Lattice constant c: theory against experiment

1T-CrSe2. Calculations give 5.655 Å with r2SCAN+rVV10, 5.719 Å with rVV10 and 5.633 Å with rev-vdW-DF2. Measurements give 5.915 Å (octahedral coordination).

hexagonal antiperovskite NaBa3N. Calculations give 6.931 Å with r²SCAN and 6.829 Å with GGA-PBEsol. Measurements give 6.982 Å (hexagonal antiperovskite).

SrNi2As2 (I4/mmm). Calculations give 10.14 Å with GGA-PBEsol, 10.87 Å with r²SCAN and 10.64 Å with GGA-PBE. Measurements give 10.231 Å (ThCr2Si2-type collapsed tetragonal, single crystal, 300 K, single-crystal XRD) and 10.188 Å (ThCr2Si2-type tetragonal, single crystal, 124 K, single-crystal x-ray diffraction).

Y3CuSnSe7 (P63). Calculations give 6.514 Å with r²SCAN and 6.474 Å with HSE. In the lab it is 6.359 Å (hexagonal).

tetragonal SrTiO3. Calculations give 7.898 Å with GGA-PBE, 7.796 Å with HSE and 7.751 Å with LDA. Measurements give 7.796 Å (diffraction) and 7.798 Å (tetragonal, below 105 K).

xenotime YPO4 (I41/amd). Calculations give 6.006 Å with HSE, 6.006 Å with GGA-PBEsol and 6.008 Å with PBE0. Measurements give 5.982 Å, 6.03 Å (xenotime, natural mineral) and 5.98 Å (xenotime, zircon type).

delafossite CuFeO2. Calculations give 17.07 Å with r2SCAN+D3, 17.18 Å with GGA-PBE and 17.19 Å with r²SCAN. Experiment gives 17.13 Å (delafossite).

V4C3 (R-3m). Calculations give 27.86 Å with r²SCAN. Measurements give 27.83 Å (laitakarite type).